Simulation summary

r2SCAN+rVV10 with HSE06 band edges predicts that 1L-MoSeS/1L-Mo0.25W0.75Te2 has a conduction band offset ΔEc (positive if lower in Mo0.25W0.75Te2) of -0.658 eV. r2SCAN gives Sn2RuSc6 in P-62m a ρ × λ (worst axis) of 78.7 ×10⁻¹⁶ Ω m² and a spin polarization of the current of -7 %. r2SCAN+U shifted to the HSE06 gap gives Ca3MgMnO6 in R-3c a refractive index perpendicular to the c axis at 589 nm of 2.05 and a nc(589 nm) of 2.09. r2SCAN+U predicts that VNpF6 in Fm-3m has an abs(m_spin) on Np (SOC) of 2.56 Bohr magnetons, an abs(m_spin) on V (SOC) of 2.19 Bohr magnetons and a total spin magnetic moment with spin-orbit coupling of 5.87 μB per formula unit. r2SCAN gives Re(Nb) in IrNb3 in Pm-3n (1 in 24) a ΔE_sub of 0.55 eV. GLLB-SC gives Hf2N2Se in Immm a hole effective mass mh* harmonically averaged over directions of 0.342 m₀. r2SCAN+U predicts that BaV2O10As2 in Cc has a heat of formation of -2.20 eV per atom. r2SCAN gives NiY2N2 in I4/mmm a second-order elastic constant C11 of 294 GPa, a second-order elastic constant C12 of 84.1 GPa, a second-order elastic constant C13 of 73.4 GPa, a second-order elastic constant C33 of 333 GPa, a second-order elastic constant C44 of 64.0 GPa and a second-order elastic constant C66 of 118 GPa. GFN1-xTB (tight binding) gives Ga2SiO5 in Pnma (at 9 GPa) a V/N of 11.3 Å^3/atom. r2SCAN gives YZn2Sn2 in Cmcm a bulk modulus of 70 GPa. DSH predicts that InAl2N3 in Cmc21 has a calculated band gap of 3.98 eV. HSE06 predicts that Sn4TeSe2S in P2/m has a calculated band gap of 0.00 eV. r2SCAN gives the Re2B (0001) surface in P63/mmc a surface energy of 3.06 J m⁻². HSE06 predicts that the (010) surface of Ba3Ga4O9 in P-1 (ending in Ba over O, from the bulk band edges) has an E_vac − E_CBM of 0.52 eV. r2SCAN+rVV10 predicts that C16H20N2O2 in P21 has an average net Bader charge per C atom of 0.21 e, an average net Bader charge per H atom of 0.04 e, an average net Bader charge per O atom of -1.25 e and an average net Bader charge per N atom of -0.91 e. r2SCAN predicts that Sr4HgF10 in I4/m has a heat of formation of -3.71 eV per atom. HSE06 gives Pb4IF7 in Cmcm a calculated band gap of 3.92 eV. r2SCAN predicts that Sr2ScPuO6 in P21/c has a distance to the convex hull of 0.0 meV per atom, a cohesive energy of the solid of 6.17 eV per atom, a mass per unit volume of 6.56 g cm⁻³ and a formation energy per atom including spin-orbit coupling of -3.415 eV per atom. r2SCAN predicts that cesium hexafluorogermanate in Fm-3m (remark: without LO-TO splitting) has a maximum zone-center phonon frequency (no LO-TO splitting) of 598 1/cm. In the lab, Cs2GeF6 (Fm-3m) shows a highest zone-centre phonon of 614 cm⁻¹ (powder, Raman). r2SCAN gives InTi3H in Pm-3m an average volume of titanium atoms by Bader partitioning of 13.2 Å^3, an average volume of indium atoms by Bader partitioning of 26.9 Å^3 and an average volume of hydrogen atoms by Bader partitioning of 6.1 Å^3. HSE06 gives B20 AlPd (+2.25% shear strain between [110] and [001]) a calculated band gap of 0.00 eV. r2SCAN gives La2O2(SO4) in C2/c an average net Bader charge per La atom of 2.20 e, an average net Bader charge per S atom of 4.08 e and an average net Bader charge per O atom of -1.41 e. r2SCAN + SOC gives Co4FeTi5 in P4/mmm a spin part of the magnetisation of 0.32 T. r2SCAN with HSE06 band edges gives S(O) in Sr2NO6H3 in P-62m (site 3f at 0.81 0 0) (remark: further charges may be stable) a zero-phonon transition energy for electron capture by the q = +2 defect of 2.85 eV.